{"formula": "Ba₂Ag₂NiO₂Se₂", "sg": "I4/mmm", "case": "As_Se, sublattice concentration 1/8", "xc": "r²SCAN", "substitution energy E_sub [eV]": 1.56}
{"formula": "perovskite KTaO₃", "case": "uniaxial strain ε = -2% along [111]", "xc": "v2-sregTM", "calculated minimum direct energy gap [eV]": 2.822, "measured": "unstrained KTaO3 (Pm-3m): smallest direct gap = 4.35 eV (single crystal, spectroscopic ellipsometry)"}
{"formula": "orthorhombic NiGe", "sg": "Pnma", "xc": "GGA-PBEsol", "rigidity modulus [GPa]": 69, "Young's modulus of elasticity [GPa]": 180}
{"formula": "elpasolite Cs₂NaBiF₆(100) surface", "case": "terminated by Cs₂F₂ over NaBiF₄, from the bulk band edges", "xc": "HSE", "conduction band minimum below the vacuum level [eV]": -0.27}
{"formula": "In₅AlAs₆", "sg": "R3", "xc": "GGA-PBEsol", "ΔH_f [eV per atom]": -0.22}
{"formula": "Ir₃Ni(110) surface", "sg": "P4/mmm", "case": "5.7 Å slab", "xc": "HISS", "density of states within about 0.2 eV of the Fermi energy [states/eV per atom]": 0.690}
{"formula": "KYCu₂P₂", "sg": "P-3m1", "xc": "HSE", "calculated band-gap energy [eV]": 0.00}
{"formula": "GdSeF", "sg": "P4/nmm", "xc": "HSE", "calculated E_g^dir [eV]": 1.82, "calculated SOC-corrected band gap [eV]": 1.67}
{"formula": "BaAu2O4", "sg": "I41/a", "case": "gap: HSE06, wavelength: 532, pitch: 239, height: 266", "xc": "Meep, on r2SCAN with the gap of HSE06", "efficiency η of a metalens zone (λ = 532 nm) [%]": 55}
{"formula": "La₃Ga₅ZrO₁₄", "sg": "P321", "case": "CB electrons", "xc": "HSE06 + SOC", "Seebeck coefficient at 600 K and a carrier concentration of 1e+18 cm⁻³ [μV K⁻¹]": -478, "Seebeck coefficient at 600 K and a carrier concentration of 1e+19 cm⁻³ [μV K⁻¹]": -283, "Seebeck coefficient at 600 K and a carrier concentration of 1e+20 cm⁻³ [μV K⁻¹]": -115}
{"formula": "AgAlSnSe₄", "sg": "Imma", "case": "neutral Va_Sn, 28-atom cell, μ_i = μ_i(pure element)", "xc": "GGA-PBEsol", "remark": "doubtful", "defect formation enthalpy ΔH_f [eV]": 3.67}
{"formula": "La₂IrSn₂", "sg": "C2/m", "xc": "r²SCAN", "worst-axis ρ_0λ [×10⁻¹⁶ Ω m²]": 43.6}
{"formula": "FeZrTe", "sg": "F-43m", "xc": "GGA-PBEsol", "mean atomic volume [Å^3/atom]": 18.1}
{"formula": "Cd₃SSeTe", "sg": "P6₃mc", "case": "P_S, sublattice concentration 1/6", "xc": "MACE-MPA-0 (machine-learned potential)", "substitution energy E_sub [eV]": 1.15}
{"formula": "Sc3Pt3Al8", "sg": "C2/m", "xc": "r²SCAN", "D(E_F) [per eV per atom]": 0.34}
{"formula": "CaAlGe", "sg": "P-6m2", "xc": "r²SCAN", "unscreened free-carrier plasma energy ħω_p [eV]": 4.42, "lowest of the three principal unscreened plasma energies [eV]": 3.70, "position of the lowest plasmon resonance [eV]": 0.96, "threshold photon energy ħω_ib for interband absorption [eV]": 0.95, "width of the transparency window above the plasmon [eV]": 0.00, "total solar absorptance of an opaque surface [%]": 55}